DFT results

Q: What does r²SCAN with spin–orbit coupling give for the scandium ruthenium phosphide ScRuP in P-62m (remark: The undoped crystal's own electrons and holes change the coefficient by 10 μV/K or more up to 10²¹ per cm³ at 300 K, up to 10²¹ at 600 K and up to 10²¹ at 900 K, and the second set's often at heavier doping and lower temperature too. Those values, of which some even have their sign reversed, hang on the overlap, and on giving electrons and holes the same relaxation time. r2SCAN can close a real gap. HSE06 gives these bands no gap)?
A: The intrinsic Seebeck coefficient at room temperature is -1 μV/K, the intrinsic Seebeck coefficient at 600 K is -1 μV/K and the intrinsic Seebeck coefficient at 900 K is -1 μV/K.

Q: What does PET-OMAD-S (machine-learned potential) give for the Zr-Ir-In compound ZrIr2In in I4/mmm?
A: The V/N is 17 Å³ per atom.

Q: What does r²SCAN+U give for FeTiF6 in P-1?
A: The electron mass 20° off the [011] direction is 19 m_0 and the electron mass 23° off the [01−1] direction is 38 m_0.

Task: estimate the r2SCAN result for LaPt4Ga6 in P-6m2.
Answer: shear modulus 43.1 GPa, Young's modulus E 117 GPa, Poisson's ratio σ 0.36, ρ_calc 11.7 g/cm^3, bulk modulus 143 GPa and universal anisotropy 0.13

Q: What does AM05 give for the palladium thallium sulfide Pd3Tl2S2 in R-3m?
A: The electronic density of states near the Fermi level (within about 0.4 eV) is 0.540 states/eV per atom.

Task: estimate the r2SCAN result for Fe4Rh5Pt in P4/mmm.
Answer: mean imaginary dielectric constant ε₂ due to interband transitions at wavelengths of 800 to 2500 nm 42

Task: estimate the r²SCAN+rVV10 result for Ba2YCu4O8 in Cmmm.
Answer: C33 204 GPa, C44 18.9 GPa and C66 61.6 GPa

Task: estimate the r2SCAN result for HgZn2S3 in Fdd2 (remark: signs depend on the cell's orientation).
Answer: electronic contribution to the Pockels coefficient r13 2.51 pm/V, electronic contribution to the Pockels coefficient r23 -2.52 pm/V, electronic contribution to the Pockels coefficient r51 2.57 pm/V, electronic contribution to the Pockels coefficient r42 -2.55 pm/V and electronic contribution to the Pockels coefficient r33 -0.01 pm/V

Q: What does r²SCAN+rVV10 give for Y2CBr2 in R-3m?
A: The principal component of the electric field gradient at the yttrium site is 0.67 ×10²¹ V/m², the asymmetry parameter η of the Y EFG tensor is 0.00, the principal component of the electric field gradient at the carbon site is 0.186 ×10²¹ V/m², the asymmetry parameter η of the C EFG tensor is 0.00, the principal component of the electric field gradient at the bromine site is 4.41 ×10²¹ V/m² and the asymmetry parameter η of the Br EFG tensor is 0.00.

Q: What does PBEsol give for NaScRuH6 in F-43m?
A: The V/N is 8 Å³ per atom.

Q: What does HSE06 give for the barium lead oxide BaPb2O3 in Imma (keeping the BaSn2O3 lattice)?
A: The calculated minimum direct energy gap is 2.178 eV.

Q: What does HSE06 give for the scandium yttrium aluminum nitride Sc2YAlN4 in P3m1?
A: The ρ_calc is 3.932 g/cm^3, the average nearest-neighbor distance ⟨dNN⟩ is 2.054 Å, the a-axis lattice constant is 3.630 Å, the lattice constant c is 9.693 Å and the ⟨dNN⟩ (Y site, 4-fold coordination) is 2.207 Å.

Task: estimate the r2SCAN result for the lead aluminum sulfide PbAl2S4 in I422.
Answer: compression modulus 43 GPa

Task: estimate the r2SCAN result for Cr3SnN in P-4m2.
Answer: plasma energy 1.82 eV, Fermi-surface rms average of vF 1.85 ×10⁵ m/s, product of electrical resistivity ρ and carrier mean free path λ 30.2 ×10⁻¹⁶ Ω m², minimum plasma frequency 1.38 eV, maximum plasma frequency 2.01 eV and figure of merit ρλ along the optimal transport axis 26.3 ×10⁻¹⁶ Ω m²

Q: What does PBEsol give for the francium silver oxide FrAgO2 in Cmcm?
A: The effective mass of electrons is 1.69 m_0.

Q: What does r²SCAN+D3 give for HfBr2F2 in P4/mmm?
A: The E_exf is 9.2 meV Å⁻².

Task: estimate the r2SCAN result for the Fe-Co-Ru-Al compound Fe3CoRuAl5 in Pm.
Answer: ρ_calc 6.07 g/cm^3, E_coh 4.67 eV per atom and DOS at EF 0.395 per eV per atom

Task: estimate the r²SCAN+rVV10 result for alpha-Ce3Al.
Answer: V/N 26 Å³ per atom
Experiment gives it a volume of 29.27 Å³/atom (diffraction).

Q: What does r²SCAN with HSE06 band edges give for Pb incorporated on the Tl sublattice (Pb_{Tl}) in TlAlSiO4 in Pnma (remark: further charges may be stable)?
A: The unpaired-spin count for q = +1 is 0.00 and the unpaired-spin count for q = 0 is 1.

Task: estimate the r2SCAN result for TaW3 in Cmcm.
Answer: stiffness matrix element C44 149 GPa, stiffness matrix element C55 117 GPa and stiffness matrix element C66 117 GPa

Q: What does r2SCAN give for the barium gold indium germanide Ba3AuIn3Ge2 in P-62m?
A: The PDOS(EF) of barium 5d orbitals per eV per atom of Ba is 0.28, the PDOS(EF) of gold 5d orbitals per eV per atom of Au is 0.070, the PDOS(EF) of indium 5s orbitals per eV per atom of In is 0.074, the PDOS(EF) of indium 5p orbitals per eV per atom of In is 0.31, the PDOS(EF) of germanium 4s orbitals per eV per atom of Ge is 0.019 and the PDOS(EF) of germanium 4p orbitals per eV per atom of Ge is 0.39.

Q: What does r2SCAN give for ordered SrAu2Ge0.5Si1.5 in P-4m2?
A: The 450 nm reflectance is 44 %, the 550 nm reflectance is 51 %, the 633 nm reflectance is 58 % and the 650 nm reflectance is 60 %.

Task: estimate the r2SCAN result for the rubidium thallium indium oxide Rb2TlInO4 in P2/m.
Answer: nearest-neighbour bond length d(In–O) 2.23 Å, nearest-neighbour bond length d(Tl–O) 2.31 Å and nearest-neighbour bond length d(Rb–O) 2.81 Å

Q: What does r2SCAN give for the Nb-V-Mo compound Nb2V3Mo2 in R-3m?
A: The ρλ product along the least favorable axis is 11.0 ×10⁻¹⁶ Ω m².

Task: estimate the r2SCAN result for the Cu-Ga-Al compound CuGaAl6 in P4/mmm (remark: metallic, and in good metals electrons carry most of the heat).
Answer: Pugh's ratio B/G 2.68, longitudinal acoustic velocity 5.94 km/s, shear wave velocity 2.97 km/s, Debye velocity 3.33 km/s, Debye temperature 399 K and lower limit of lattice thermal conductivity 1.1 W m⁻¹ K⁻¹

Task: estimate the optB88-vdW result for NbTi2Te2Se4 in C2/m (remark: doubtful: it includes the strain energy of another functional's geometry).
Answer: excess enthalpy over a mechanical mixture of C2/m NbTi2Te6 and C2/m NbTi2Se6 -5.746 meV atom⁻¹

Q: What does r²SCAN with HSE06 band edges give for interstitial H in La4Zr3O12 in P1 (in the growth that favours it most)?
A: The defect formation enthalpy with the Fermi energy at midgap is 0.33 eV.

Q: What does r²SCAN+rVV10 with HSE06 band edges give for a Se monovacancy (V_{Se}) in ordered W0.5Mo0.5SeS in P-6m2 (under the most favorable growth conditions for the defect)?
A: The defect formation enthalpy with the Fermi energy at midgap is 1.69 eV.

Q: What does r2SCAN give for AgAlSeTe in I212121?
A: The a-axis lattice constant is 6.109 Å, the lattice constant b is 6.304 Å, the lattice constant c is 11.45 Å, the ρ_calc is 5.144 g/cm^3 and the average nearest-neighbor distance ⟨dNN⟩ is 2.538 Å.

Q: What does PBEsol+DMFT give for the Pt-Ni compound Pt7Ni2 in P-31m ((11-20) biaxial strain, ε∥ = +2.4%, ε⊥ = 0)?
A: The maximum long-time d-shell magnetic moment in the paramagnetic phase is 0.633 Bohr magnetons, the largest instantaneous d-shell magnetic moment is 1.071 Bohr magnetons and the ratio of the quasiparticle effective mass to the band mass is 1.586.

Task: estimate the WC result for a (100)-oriented surface of rubidium silver gold hydride Rb2AgAuH6 in I4/mmm (slab thickness = 8.7 Å).
Answer: VBM depth below vacuum 4.8 eV

Q: What does r2SCAN give for the Sc-Au-Zn-Al compound Sc2Au4ZnAl in R-3m?
A: The wavelength at the reflectance minimum is 460 nm and the reflectance at the dip is 37 %.